NaKTe (Pnma, No. 62) / r²SCAN+rVV10 / V/N 33.2 Å3/atom [lab value: volume 33.78 Å³/atom (diffraction)]
ZnCuTiZr (Pma2, No. 28) / r2SCAN / V/N 16.3 Å3/atom
ZrIrPtCu (Pmmm) / r2SCAN / V/N 15.3 Å3/atom
ordered Hf₂.₅Zr₀.₅GaO (Amm2, No. 38) / HSE06 / V/N 16.4 Å3/atom
MgRb₂CsBr₅ (Immm, No. 71), +0.75% (100) biaxial strain / LDA / V/N 34.9 Å3/atom
K3NbSeTe3 (R3m) / PET-OMat-S (machine-learned potential) / V/N 39.2 Å3/atom
Nb₂SrBa₃O₉ (P6₃/mmc, No. 194), +1% (0001) biaxial strain / r2SCAN / V/N 16.8 Å3/atom [lab value: unstrained Nb2SrBa3O9 (P63/mmc): volume 16.33 Å³/atom (diffraction)]
Zr₄BN (Imma, No. 74) / r2SCAN / V/N 17.6 Å3/atom
Ti₇Al₂O₁₅ (C2/m, No. 12) / r2SCAN / V/N 10.4 Å3/atom [lab value: volume 10.13 Å³/atom (diffraction)]
Zr₂SiAsTe₂ (P4̄m2, No. 115), +0.75% (001) biaxial strain / r²SCAN+rVV10 / V/N 23.4 Å3/atom
NbVMoFe (F-43m) / r2SCAN / V/N 14.7 Å3/atom
Al₂VLa (R3̄m, No. 166), spin-paired calculation / r2SCAN / V/N 20.2 Å3/atom